crystal & space group & case & theory & remark & result & measured \\
\hline
rhombohedral lanthanum ferrite & - & -4.5% (0001) biaxial strain, out-of-plane dimension fixed & PBE & - & mean in-plane stress, positive in tension -13.01 GPa & - \\
CuRhAl2 & P4/mmm & - & PBEsol & - & resistivity at 300 K 13.7 μΩ cm & - \\
SrAuSi & P-6m2 & - & r2SCAN & - & energy above competing phases 20 meV/atom; states at Fermi level 0.50 per eV per atom & - \\
HfZr2Ti & P-6m2 & - & PET-OMAD & - & rise of pressure for each kelvin at fixed volume and 300 K by a learned potential 1.81 MPa/K & - \\
GaAs grown in a hydrogen ambient (10^−1 bar, 720 °C, anion share 0.9) with Zn at a doping level of 10^18.3 cm⁻³ and given a post-growth anneal at 550 °C & - & - & r²SCAN & - & log10 of the holes per cm³ 18.30; acceptor level 0.0222 eV; log10 of the compensating charge per cm³ 14.89; supersaturation -0.832 eV & - \\
Li2ZrS3 & C2/c & - & PBE & - & calculated band gap 1.16 eV & - \\
barium carbonate (BaCO3) & R3m & (11-20) slab, thickness t = 10.8 Å & HSE06@PBE & - & calculated smallest direct gap 5.635 eV & - \\
Ru3P2 & P-3m1 & (0001) surface & RPBE & - & adsorption energy of H by RPBE -0.26 eV; adsorption energy of CH3 by RPBE 0.32 eV; adsorption energy of H less that of CH3 by RPBE -0.58 eV & - \\
InAsO4·H2O & P-1 & - & r²SCAN+rVV10 & - & density 4.68 g/cm³; energy above competing phases -4 meV/atom; cohesive energy 4.20 eV/atom & InAsO4(H2O) (triclinic): density 4.598 g/cm³ (calculated from X-ray cell) \\
KInF3 & P-1 & - & r2SCAN & with a line 98% as strong at 140 cm⁻¹ & strongest Raman line between 120 and 400 cm⁻¹ 178 cm⁻¹ & - \\
Ba2Sr & Cmmm & - & PBEsol with the coupling to phonons & - & Sommerfeld coefficient γ 10.65 mJ/(mol K²) & - \\
Ba4Bi5Te3 & P4/mmm & - & r2SCAN & - & density 7.17 g/cm³; energy above competing phases 171 meV/atom; cohesive energy 3.29 eV/atom; states at Fermi level 0.36 per eV per atom & - \\
honeycomb ruthenium(III) bromide & - & - & r²SCAN+rVV10 & - & volume 26.3 Å³ per atom & RuBr3 (P63/mcm): volume 26.69 Å³/atom (293 K, diffraction) \\
Cu6SbAsSe8 & Amm2 & - & MS2 & doubtful: it includes the strain energy of another functional's geometry & energy of mixing from Cu3SbSe4 and Cu3AsSe4 in the I-42m structure 2.824 meV/atom & - \\
C54 TiSi2 & Fddd & neutral Si-on-Ti antisite, under -3% of biaxial strain in the (010) plane, 36-atom cell, Si-rich & PBE & - & formation energy 2.65 eV & - \\
Rh3Te & I4/mmm & no spin & r2SCAN & - & formation energy -0.14 eV per atom & - \\